Mg2SnGeN4 (space group Pmn21) was studied in DFT-HSE06, where its calculated VBM–CBM gap equals 2.77 eV. CaMgSi3 (space group Pmn21) was studied in DFT-HSE06, where its calculated VBM–CBM gap equals 0.00 eV. NaTl$_3$Se$_4$ (space group P2/c, monoclinic) was studied in r²SCAN+rVV10, where its calculated VBM–CBM gap equals 0.00 eV. RbHS (space group P2$_1$/m, monoclinic) (+0.75% (010) biaxial strain) was studied in DFT-PBEsol, where its calculated VBM–CBM gap equals 3.02 eV. NaNiPO$_4$ (space group Cc, monoclinic) was studied in r²SCAN+U, where its calculated VBM–CBM gap equals 3.49 eV. VTa$_3$Nb$_2$C$_3$ (space group P3m1, trigonal) was studied in DFT (LDA), where its calculated VBM–CBM gap equals 0.00 eV. Within DFT-HSE06, Rb2NaTiOF5 (space group I4mm) is found to have a calculated VBM–CBM gap of 6.07 eV. PbZrF6 (space group Fm-3m) was studied in DFT-HSE06, where its calculated VBM–CBM gap equals 6.93 eV. TlSr$_2$La$_2$Ni$_2$O$_9$ (space group Fmm2, orthorhombic) was studied in DFT-r2SCAN, where its calculated VBM–CBM gap equals 0.00 eV. Within DFT-HSE06, LiMgYAg (space group I$\bar{4}$m2, tetragonal) (SL with (m, n) = (3, 3)) is found to have a calculated VBM–CBM gap of 0.00 eV. Within DFT-HSE06, YZr$_3$ (space group P$\bar{6}$m2, hexagonal) is found to have a calculated VBM–CBM gap of 0.00 eV. tetradymite (Bi$_2$Te$_2$S) was studied in B1WC, where its calculated VBM–CBM gap equals 0.76 eV. As measured, it has a band gap of 0.22 eV (polycrystal, from the Seebeck coefficient against temperature). ScAuSi (space group P2$_1$/m, monoclinic) was studied in DFT-HSE06, where its calculated VBM–CBM gap equals 0.00 eV. calcium titanate-type MgAl$_2$O$_4$ was studied in DFT-HSE06, where its calculated VBM–CBM gap equals 7.04 eV. ordered Ga$_{0.5}$Al$_{0.5}$N (space group Pmmn, orthorhombic) (under +4.5% shear between [010] and [001]) was studied in OFR2, where its calculated VBM–CBM gap equals 2.16 eV. Ga$_4$SiO$_8$ (space group C2/m, monoclinic) was studied in GW (G0W0@r²SCAN), where its calculated VBM–CBM gap equals 5.54 eV. Ta$_2$WRu (space group Fm$\bar{3}$m, cubic) was studied in AM05, where its calculated VBM–CBM gap equals 0.00 eV. tetragonal BiOCl (space group P4/nmm, tetragonal) was studied in B3LYP (remark: it relaxed far from the starting structure), where its calculated VBM–CBM gap equals 4.09 eV. In the lab, it shows a band gap of 3.46 eV (298 K, indirect, optical absorption). Within WC, Nb$_3$Mo (space group P4/mmm, tetragonal) is found to have a calculated VBM–CBM gap of 0.00 eV. KTl$_2$CrF$_6$ (space group Fm$\bar{3}$m, cubic) was studied in DFT-HSE06, where its calculated VBM–CBM gap equals 4.63 eV. Within vdW-DF-cx, BaCu$_2$GeS$_4$ (space group P3$_1$21, trigonal) is found to have a calculated VBM–CBM gap of 1.10 eV. In the lab, it shows a band gap of 2.49 eV (UV-vis diffuse reflectance). Within r²SCAN+SOC, Zr6MoSn (space group Pm-3) is found to have a calculated VBM–CBM gap of 0.00 eV. Within AM05, YAuO$_2$ (space group P6$_3$/mmc, hexagonal) (uniaxial [11$\bar{2}$0] strain of +3%) is found to have a calculated VBM–CBM gap of 2.62 eV. Rb2Bi2USe6 (space group C2/m) was studied in r²SCAN+rVV10, where its calculated VBM–CBM gap equals 1.02 eV.